Computed values

crystal & symmetry & system & expt. & theory & result \\
\hline
PdNiIn2 & Fm-3m & - & - & r²SCAN & lowest optical phonon at the zone centre (negative if imaginary) 96.57 cm⁻¹; mean linear thermal expansion coefficient at 300 K 18.91 10⁻⁶/K; mean Grüneisen parameter at 300 K 3.084; heat capacity at constant pressure at 300 K 103.24 J/(mol K); entropy at 298.15 K 172.20 J/(mol K) \\
cubic TaIrSn intermetallic & F-43m, #216 & - & - & PET-OMAD-S (machine-learned potential) & lowest optical phonon at the zone centre (negative if imaginary) 159.1 cm⁻¹; mean linear thermal expansion coefficient at 300 K 6.208 10⁻⁶/K; mean Grüneisen parameter at 300 K 1.829; heat capacity at constant pressure at 300 K 72.27 J/(mol K); entropy at 298.15 K 107.94 J/(mol K) \\
orthorhombic Ga3P2As & Imm2, #44 & - & - & PBEsol & lowest optical phonon at the zone centre (negative if imaginary) 84.12 cm⁻¹; mean linear thermal expansion coefficient at 300 K 5.378 10⁻⁶/K; mean Grüneisen parameter at 300 K 0.724; heat capacity at constant pressure at 300 K 134.34 J/(mol K); entropy at 298.15 K 171.12 J/(mol K) \\
cubic ruthenium telluride RuTe2 & Pa-3, #205 & at 2 GPa & RuTe2 (Pa-3) at ambient pressure: heat capacity = 72.42 J/(mol K) (powder, 298.15 K, adiabatic calorimetry), standard entropy = 94.95 J/(mol K) (powder, 298.15 K, adiabatic calorimetry) & PBEsol & lowest optical phonon at the zone centre (negative if imaginary) 101.3 cm⁻¹; mean linear thermal expansion coefficient at 300 K 6.409 10⁻⁶/K; mean Grüneisen parameter at 300 K 1.508; heat capacity at constant pressure at 300 K 71.19 J/(mol K); entropy at 298.15 K 95.31 J/(mol K) \\
wurtzite AlAs & - & - & AlAs (F-43m): linear thermal expansion coefficient = 5.2 10⁻⁶/K (300 K), Grüneisen parameter = 0.66 (high-temperature value, thermal expansion); AlAs (sphalerite, F-43m): linear thermal expansion coefficient = 5.2 10⁻⁶/K (300 to 1100 K, mean, from lattice parameter data); AlAs (zincblende, F-43m): heat capacity = 45.8 J/(mol K) (single crystal) & r²SCAN & lowest optical phonon at the zone centre (negative if imaginary) 76.61 cm⁻¹; mean linear thermal expansion coefficient at 300 K 4.146 10⁻⁶/K; thermal expansion coefficient across the c axis at 300 K 4.174 10⁻⁶/K; thermal expansion coefficient along the c axis at 300 K 4.092 10⁻⁶/K; mean Grüneisen parameter at 300 K 0.596; heat capacity at constant pressure at 300 K 44.00 J/(mol K) \\
monoclinic SrC2 & - & - & - & PBEsol & lowest optical phonon at the zone centre (negative if imaginary) 54.41 cm⁻¹; mean linear thermal expansion coefficient at 300 K 12.90 10⁻⁶/K; mean Grüneisen parameter at 300 K 0.968; heat capacity at constant pressure at 300 K 62.34 J/(mol K); entropy at 298.15 K 83.40 J/(mol K) \\
monoclinic scandium telluride Sc2Te3 & C2/c, #15 & - & - & r²SCAN & lowest optical phonon at the zone centre (negative if imaginary) 45.77 cm⁻¹; mean linear thermal expansion coefficient at 300 K 12.83 10⁻⁶/K; mean Grüneisen parameter at 300 K 1.198; heat capacity at constant pressure at 300 K 121.85 J/(mol K); entropy at 298.15 K 201.90 J/(mol K) \\
orthorhombic HfGe3O8 & Cmmm, #65 & - & - & PBEsol & lowest optical phonon at the zone centre (negative if imaginary) 79.82 cm⁻¹; mean linear thermal expansion coefficient at 300 K 4.399 10⁻⁶/K; mean Grüneisen parameter at 300 K 0.978; heat capacity at constant pressure at 300 K 219.2 J/(mol K); entropy at 298.15 K 198.2 J/(mol K) \\
tetragonal Ti2Pt intermetallic & I4/mmm, #139 & - & - & PBEsol & lowest optical phonon at the zone centre (negative if imaginary) 147.8 cm⁻¹; mean linear thermal expansion coefficient at 300 K 9.369 10⁻⁶/K; mean Grüneisen parameter at 300 K 1.964; heat capacity at constant pressure at 300 K 71.82 J/(mol K); entropy at 298.15 K 99.87 J/(mol K) \\
B20 CoSi & - & - & linear thermal expansion coefficient = 9.8 10⁻⁶/K (300 K, dilatometry), heat capacity = 43.6 J/(mol K) (298 K), standard entropy = 42.7 J/(mol K) (298 K) & PET-OMAD-S (machine-learned potential) & lowest optical phonon at the zone centre (negative if imaginary) 186.3 cm⁻¹; mean linear thermal expansion coefficient at 300 K 8.796 10⁻⁶/K; mean Grüneisen parameter at 300 K 1.790; heat capacity at constant pressure at 300 K 43.00 J/(mol K); entropy at 298.15 K 41.18 J/(mol K) \\
gamma AlTi & - & - & AlTi (δ): standard entropy = 52.3 J/(mol K) (298 K); AlTi (L1_0, P4/mmm): linear thermal expansion coefficient = 11 10⁻⁶/K & PBEsol & lowest optical phonon at the zone centre (negative if imaginary) 271.5 cm⁻¹; mean linear thermal expansion coefficient at 300 K 9.203 10⁻⁶/K; mean Grüneisen parameter at 300 K 1.389; heat capacity at constant pressure at 300 K 46.12 J/(mol K); entropy at 298.15 K 48.26 J/(mol K) \\
FeAsS & P21/c & at 1.5 GPa & FeAsS (P21/c) at ambient pressure: linear thermal expansion coefficient = 10.3 10⁻⁶/K (300 to 673 K, in situ synchrotron X-ray diffraction); FeAsS (arsenopyrite, P21/c) at ambient pressure: heat capacity = 68.44 J/(mol K) (298 K), standard entropy = 68.5 J/(mol K) (298 K) & PBEsol & lowest optical phonon at the zone centre (negative if imaginary) 143.6 cm⁻¹; mean linear thermal expansion coefficient at 300 K 6.808 10⁻⁶/K; mean Grüneisen parameter at 300 K 1.382; heat capacity at constant pressure at 300 K 63.48 J/(mol K); entropy at 298.15 K 60.36 J/(mol K) \\